Task: estimate the r²SCAN result for RhPd2In6 (space group P-3m1).
Answer: E_f -0.46 eV per atom

Q: What does SevenNet-0 (machine-learned potential) give for GaIn₂N₄Sc (space group Pmm2)?
A: The E_f is -0.36 eV per atom.

Task: estimate the MACE-MPA-0 (machine-learned potential) result for B₃V₂ (space group Cmcm).
Answer: E_f -0.80 eV per atom
Measurements on B3V2 (Cmcm) find a formation enthalpy of -345.18 kJ/mol (298 K).

Q: What does r²SCAN give for AuSiV₆ (space group Pm3̄)?
A: The E_f is -0.28 eV per atom.

Task: estimate the r²SCAN+rVV10 result for BiSe₂ (space group C2/m).
Answer: E_f -0.33 eV per atom

Task: estimate the SevenNet-l3i5 (machine-learned potential) result for AgCrPt₂ (space group P4/mmm).
Answer: E_f -0.16 eV per atom

Task: estimate the r²SCAN result for Cd₂MgNi₂Tb₂ (space group Cmmm).
Answer: E_f -0.36 eV per atom

Q: What does PBEsol give for AgLi₃Lu₄Te₈ (space group P3̄m1)?
A: The E_f is -1.13 eV per atom.

Q: What does r²SCAN give for KNbS₂ (space group P6₃/mmc)?
A: The E_f is -1.39 eV per atom.

Q: What does PBEsol give for Ge3Si2C (space group I-4m2)?
A: The E_f is 0.38 eV per atom.

Q: What does rev-vdW-DF2 give for Ag₂Br₆Te (space group R3̄) (R3 configuration, 33% heteroatomic pairs)?
A: The E_f is -0.40 eV per atom.

Task: estimate the r²SCAN result for CuO₂Pt (space group Pmna).
Answer: E_f -0.67 eV per atom

Q: What does vdW-DF2 give for CrB (space group Cmcm)?
A: The E_f is -0.34 eV per atom.
In experiments on it, the formation enthalpy is -75.4 kJ/mol (orthorhombic).

Q: What does r²SCAN give for AlNTi (space group P3m1)?
A: The E_f is -1.38 eV per atom.

Q: What does HSEsol give for AlGeO₃ (space group P3̄1m)?
A: The E_f is -2.43 eV per atom.

Q: What does PBE0 give for zinc-blende CdS (space group F4̄3m)?
A: The E_f is -0.78 eV per atom.
Measurements on it find a formation enthalpy of -147.6 kJ/mol (powder, 298 K, oxide melt drop solution calorimetry).

Q: What does HSE06 give for Ge₃Sb₂Se₂Te₄ (space group R3m) (remark: doubtful: it includes the strain energy of another functional's geometry)?
A: The E_f is -0.08 eV per atom.

Q: What does r²SCAN+rVV10 give for Bi₃InTe₆ (space group Cmc2₁)?
A: The E_f is -0.19 eV per atom.

Q: What does r²SCAN give for Lu₃O₇Ta (space group P1̄)?
A: The E_f is -3.67 eV per atom.

Q: What does r²SCAN+rVV10 give for SrGe2As2 (space group R-3m)?
A: The E_f is -0.48 eV per atom.

Q: What does r²SCAN+U give for CoO₆SbSr₂ (space group I4/mmm)?
A: The E_f is -2.28 eV per atom.

Task: estimate the r²SCAN, corrected for spin-orbit coupling result for marcasite FeTe2 (space group Pnnm).
Answer: E_f -0.06 eV per atom
In the lab, it shows a formation enthalpy of -17.2 kcal/mol, or -0.249 eV/atom (298 K).

Q: What does r²SCAN+rVV10 give for Cl₈Na₂NpSr (space group P2/m)?
A: The E_f is -2.32 eV per atom.

Task: estimate the HSEsol result for Ga₂O₆Sr₃ (space group R3̄c).
Answer: E_f -2.56 eV per atom

Task: estimate the r²SCAN+U+rVV10 result for CoMn₂O₆ (space group C2/m).
Answer: E_f -1.45 eV per atom

Q: What does r²SCAN give for Ru₆TiV₅ (space group Immm)?
A: The E_f is -0.39 eV per atom.

Q: What does r²SCAN give for HgPPt₅ (space group P4/mmm)?
A: The E_f is -0.25 eV per atom.

Q: What does SevenNet-l3i5 (machine-learned potential) give for SnGeTe2 (space group P4/mmm)?
A: The E_f is -0.17 eV per atom.

Task: estimate the B3LYP result for orthoferrite FeO₃Y.
Answer: E_f -2.87 eV per atom

Q: What does r²SCAN+rVV10 give for AlGeMo₆ (space group Pm3̄)?
A: The E_f is -0.23 eV per atom.

Task: estimate the r²SCAN result for Al₄MgSc₅ (space group P4/mmm).
Answer: E_f -0.39 eV per atom

Q: What does r²SCAN+rVV10 give for ordered VTe₁.₅Se₀.₅ (space group Pm)?
A: The E_f is -0.57 eV per atom.